First-principles data

TlMn2AsTe in P4/mmm, no. 123 / r2SCAN meta-GGA / spin polarisation of a current along its best direction 0.0 % / largest altermagnetic splitting 0.00 eV / mean altermagnetic splitting 0.000 eV / lead of the best altermagnetic order over the best other -3.2 meV per magnetic atom
Fe2CaSi2 in I4/mmm, no. 139 / r2SCAN meta-GGA / volume 16 Å³ per atom
ZnCo3YB in P6/mmm, no. 191 / r2SCAN meta-GGA (remark: the magnetic order is undecided) / largest atomic moment 0.97 μB / magnetisation 0.33 T / size of the spin polarisation at Fermi level 43 % / lead of parallel spins over the best other order 4 meV per magnetic atom
Sn2Hg5F12 in P-1, no. 2 / r2SCAN+rVV10 / formation energy -2.0 eV per atom
FeK3Te2O9 in R-3m, no. 166 / r2SCAN meta-GGA / volume 13 Å³ per atom
Ba2AsCl in R-3m, no. 166 / r2SCAN meta-GGA / density 4.34 g/cm³ / energy above competing phases -33 meV/atom / cohesive energy 4.07 eV/atom
InPt2Y in Fm-3m, no. 225 / GGA-PBEsol / volume 19 Å³ per atom
Be4Si2O7(OH)2 in Imm2 / r2SCAN+rVV10 / volume 10 Å³ per atom; vs measured: Be4Si2O7(OH)2 (Cmc21): volume 8.94 Å³/atom (diffraction)
CuNa2SbSe3 in P2_13, no. 198 / r2SCAN+rVV10 / density 4.46 g/cm³ / cohesive energy 3.16 eV/atom
InSe in R3m, sheet, 3 layers / PBE+D3(BJ) / cleavage energy 0.3 J/m²
NiPtPd2Si4 in Pm, 1 + 1 superlattice / GGA-PBEsol / volume 14 Å³ per atom
VZrSe2Te2, two-dimensional (2D) nanosheet / GGA-PBEsol (remark: doubtful) / largest spin moment on one atom 1.274 μB
RuCuAgTi in P4mm, no. 99, on the lattice of TiAgCuAl / GGA-PBEsol / resistivity times mean free path, ρλ (in the basal plane) 7.508 10⁻¹⁶ Ω m² / resistivity times mean free path, ρλ (along c) 17.70 10⁻¹⁶ Ω m²
Cd2LiBr2Cl3 in P3m1, no. 156 / DD-RSH-CAM with spin-orbit coupling / theoretical band gap 5.8 eV
Zr3MoN4 in P-6m2 / r2SCAN meta-GGA / formation energy -1.4 eV per atom
Ag4BaTe3 in P4/mmm, no. 123 / r2SCAN+rVV10 / static dielectric constant 24
MnLaPN in P4/nmm, no. 129 / r2SCAN meta-GGA / largest atomic moment 1.91 μB / magnetisation 0.37 T / size of the spin polarisation at Fermi level 31 % / lead of parallel spins over the best other order 4 meV per magnetic atom
CaN6 in Fddd, no. 70 / HSE06, of the electrons alone, at long wavelengths / birefringence 0.377 / refractive index 1.699
TaLi2NaTe4 in P-42m, no. 111 / G0W0@r2SCAN, before the exciton / theoretical band gap by G0W0, before the exciton 3.36 eV
Ge2As2Te5 in P-3m1, no. 164 / r2SCAN+D4 / exfoliation energy 16.6 meV/Å²
AlBNAs in R3m, no. 160, -3% biaxial strain in the (0001) plane, other dimensions held / mBJ / theoretical smallest direct gap 1.411 eV
ZnCd2S2Se in P3m1, no. 156, +3.6% uniaxial strain along [11-20] / GGA-PBE (remark: doubtful) / static dielectric constant 11
ZrCl2 in C2/m, no. 12 / r2SCAN+D4 / density 3.99 g/cm³ / energy above competing phases 126 meV/atom / states at Fermi level 0.06 per eV per atom
Ca2BN2(N3) in R-3m / r2SCAN meta-GGA / volume 15 Å³ per atom
PdTl2 in I4/mcm, (211) surface / GGA-PBE / surface energy 0.4 J/m²
tetragonal TiPbO3 in P4mm, no. 99 / HSE06 hybrid DFT / theoretical smallest direct gap 3.737 eV
Ni3TeO6 in R3, no. 146 / r2SCAN meta-GGA (remark: the magnetic order is undecided) / largest atomic moment 1.63 μB / magnetisation 0.00 T / lead of parallel spins over the best other order -18 meV per magnetic atom; vs measured: ordered moment 2.03 μB (for Ni, neutron powder diffraction)
Li2O2 in R-3, no. 148 / r2SCAN meta-GGA / theoretical least direct gap 3.35 eV; vs measured: Li2O2 (P63/mmc): optical gap 3.0 eV (powder, 295 K, UV/Vis diffuse reflectance)
ZrLiSe2Cl in P-3m1, no. 164 / HSE06 hybrid DFT / theoretical band gap 1.3 eV
Al2GaInZn in I4mm, no. 107 / r2SCAN meta-GGA / volume 19 Å³ per atom
Ni3KTe3 in Immm, no. 71 / r2SCAN+rVV10 (remark: the magnetic order is undecided) / magnetic moment 0.3 μB per atom
CsTaF6 in Cmmm / r2SCAN, of the electrons alone, at long wavelengths / refractive index 1.439 / birefringence 0.009